Be₂Ni₆H₃ in P4/mmm, No. 123; r²SCAN; density 7.51 g/cm3; formation energy ΔEcp relative to the most competing phases 8 meV/atom; E_coh 4.03 eV atom⁻¹; density of states at the Fermi level 0.40 per eV per atom
AsI₃ (arsenic(III) iodide) in P3̄, No. 147; r²SCAN+D4; volume 40.3 Å3/atom [observed: AsI3 (R-3): volume 40.19 Å³/atom (diffraction)]
NbTaHfN₃ in I4mm, No. 107; GGA-PBEsol; elastic modulus C33 622.7 GPa; elastic modulus C44 66.31 GPa; direction-averaged ωp 8.750 eV; ħω_p,ab 9.930 eV; intraband plasma energy for polarisation parallel to the c axis 5.697 eV; orientation-averaged ρλ product 6.111 10⁻¹⁶ Ω m²
L10 CuAu; GGA-PBEsol; lattice parameter along the a axis 2.780 Å; cell parameter along the c axis 3.667 Å; density 15.26 g/cm3; mean nearest-neighbour (NN) spacing 2.688 Å [observed: a = 2.8, c = 3.67 Å (X-ray diffraction); CuAu (tetra-auricupride, P4/mmm): density 15.03 g/cm³]